First-principles data

When ZnNi₅Se₈ (space group F4̄3m, no. 216) is calculated with r²SCAN + spin-orbit coupling, the spin magnetisation is 0.10 T.

We ran r²SCAN + spin-orbit coupling on Fe₂Ni (space group Immm, no. 71) and found that its spin magnetisation is 2.18 T.

When HfVTe₄ (space group P2/m, no. 10) is calculated with r²SCAN + spin-orbit coupling, the spin magnetisation is 0.09 T.

When Mn₆CoIr (space group Amm2, no. 38) is calculated with r²SCAN + spin-orbit coupling, the spin magnetisation is 0.93 T.

We ran r²SCAN + spin-orbit coupling on Pd₁₃Cu₃ (space group Amm2, no. 38) and found that its spin magnetisation is 0.16 T.

When TaWNi₁₄ (space group P4/mmm, no. 123) is calculated with r²SCAN + spin-orbit coupling, the spin magnetisation is 0.25 T.

When ScFe₄Ga₈ (space group I4/mmm, no. 139) is calculated with r²SCAN + spin-orbit coupling, the spin magnetisation is 0.51 T.

We ran r²SCAN + spin-orbit coupling on FeCuSb (space group P4/nmm, no. 129) and found that its spin magnetisation is 0.63 T. As measured, FeCuSb (P4/nmm) has a saturation moment per atom of 0.5667 μB (polycrystal, 2 K, SQUID magnetometry).

When V3RhIr2 (space group P4/mmm) is calculated with r²SCAN + spin-orbit coupling, the spin magnetisation is 0.26 T.

When TaMn₃Rh₄ (space group P4/mmm, no. 123) is calculated with r²SCAN + spin-orbit coupling, the spin magnetisation is 1.42 T.

When Co₅NiPt₆ (space group Immm, no. 71) is calculated with r²SCAN + spin-orbit coupling, the spin magnetisation is 1.00 T.

When CoTi₄S₈ (space group C2/m, no. 12) is calculated with r²SCAN + spin-orbit coupling, the spin magnetisation is 0.07 T.